Simulation summary

compound	symmetry	system	theory	remark	result	experiment
FeSi-type RuSi	P213	In on Si's site	DD-RSH-CAM	-	acceptor level (0/−) above E_v 0.01 eV; acceptor level (0/−) below E_c 0.49 eV	-
cubic LaAlO3(110) deposited on CuAlSe2(110)	-	-	r²SCAN+rVV10	-	interface separation energy 1.60 J/m^2; shortest interatomic distance across the interface 1.77 angstrom; potential step due to the interface dipole -1.87 eV	-
Zr2TaSb	P4/mmm	-	PBEsol	-	calculated band gap 0.00 eV	-
SrPbLa2Ni2Ru2O12	P1	-	r2SCAN	-	elastic modulus 172 GPa	-
SrYCuSeS2	Cmcm	-	r2SCAN	-	calculated band gap 1.49 eV	-
La2Ir9Al16	Immm	-	r2SCAN	-	average Bader volume of La 20.8 Å³; average Bader volume of Ir 32.9 Å³; average Bader volume of Al 6.3 Å³	-
ScV3Ru4	P4/mmm	-	r2SCAN	-	magnetic moment per atom 0.19 μB per atom	-
HfTi5In7	Imm2	-	r2SCAN	-	electronic density of states N(E_F) with SO coupling 0.59 per eV per atom	-
Ni2VO3(PO4)	Cm	at 600 K	r²SCAN+U	-	lattice thermal conductivity along the a axis within a single 100 nm grain 2.0 W/m·K; b-axis lattice thermal conductivity of a single 100 nm grain 1.7 W/m·K; intragranular κ_lat along the c axis (grain size 100 nm) 1.9 W/m·K	-
K3Y2CrSe6	C2/m	-	r²SCAN+rVV10	-	electron effective mass for density of states calculations 3.4 m_0; effective density of states at the conduction band edge at 300 K 1.6e+20 cm^-3; energy distance to the next-lowest conduction band with the same spin orientation 0.00 eV; separation between E_c↑ and E_c↓ 0.57 eV; effective mass (holes) 0.88 m_0; DOS effective mass m*_DOS (holes) 1.0 m_0	-
scheelite-type KIO4	-	electrons	r²SCAN+SOC	-	maximum PF/τ at 300 K 3.4 ×10¹⁰ W/(m K² s); maximum PF/τ at 600 K 9.0 ×10¹⁰ W/(m K² s); maximum PF/τ at 900 K 15 ×10¹⁰ W/(m K² s)	-
α-quartz GeO2	P3121	Ge vacancy	HSE06	v_Ge(-4) may not be converged; v_Ge can rearrange into a lower defect	transition level (2−/4−) above E_v 4.59 eV; transition level (2−/4−) below E_c 0.87 eV	-
TaNi3	P21/m	-	vdW-DF3-opt2	-	a 4.513 angstrom; length of lattice vector b 5.090 angstrom; lattice constant c 8.591 angstrom; β 100.80 deg	a = 4.532, b = 5.125, c = 8.632 Å (quoted cell, on the paper's own axes)
C12H14FeN4O6	P-1	-	r²SCAN+rVV10	-	modulus of elasticity in shear 8.6 GPa; elastic modulus 22.3 GPa; Poisson's ratio ν 0.29; density ρ 1.79 g/cm3; incompressibility K 13.9 GPa; universal anisotropy index A^U 7.2	-
MnRu4Si3	I4/mmm	on the lattice of MnRu4Ge3	PBEsol	-	bulk modulus B 191 GPa	-
Ba2CaPdO6	Fm-3m	-	r2SCAN	-	plasma energy 1.34 eV; rms Fermi velocity ⟨v_F²⟩^(1/2) 1.15 ×10⁵ m/s; ρλ 34.0 ×10⁻¹⁶ Ω m²; transport spin polarisation -100 %	-
Pd3Cu	P63/mmc	-	r2SCAN	-	magnetic moment per atom 0.10 μB per atom	-
ZnInCl5	C2/c	-	r²SCAN+rVV10	-	per-atom electron population of the occupied Zn(3d) states 10; occupied Zn 3d band center relative to the valence band maximum -5.03 eV; per-atom electron population of the occupied In(5s) states 0.8; occupied In 5s band center relative to the valence band maximum -6.39 eV; per-atom electron population of the occupied In(5p) states 1.4; per-atom electron population of the occupied Cl(3p) states 5.5	-
NaBaB9O15	R3c	-	r2SCAN	-	bulk/shear modulus ratio 2.19; P-wave velocity V_P 5.48 km s⁻¹; shear wave velocity 2.92 km s⁻¹; mean sound velocity v_m 3.26 km s⁻¹; Debye temperature θ_D 425 K; minimal lattice thermal conductivity (k_min) 1.2 W/m·K	-
WPt2	Immm	Na-for-W substitution, 1 in 9	PBEsol	-	energy of substitution 1.83 eV	-
Ruddlesden–Popper Sr3Ti2O7	I4/mmm	-0.8% biaxial strain in the (001) plane	r2SCAN	-	a 3.871 angstrom; lattice constant c 20.45 angstrom; density ρ 5.099 g/cm3; average nearest-neighbor distance ⟨d_NN⟩ 2.105 angstrom; shortest Ti–neighbor distance in the first coordination shell 1.936 angstrom; longest Ti–neighbour distance in the first coordination sphere 1.994 angstrom	unstrained Sr3Ti2O7 (Ruddlesden-Popper, I4/mmm): a = 3.9, c = 20.4 Å
GdCrO3	Pnma	-	r²SCAN+U	-	electron effective mass 1.30 m_0	-
TaV2Sn	P4/mmm	-	r2SCAN	-	absolute value of the nuclear quadrupole coupling constant of vanadium 7.63 MHz; frequency of the uppermost V NQR line 1.62 MHz; EFG tensor eigenvalue V_zz for Sn 6.10 ×10²¹ V/m²; Sn quadrupolar asymmetry parameter η_Q 0.00	-
LaIrSi	P213	-	r2SCAN	-	per-atom electron population of the occupied Si(3p) states 2.8; DOS-weighted average of E − E_F over occupied Si 3p states -3.22 eV	-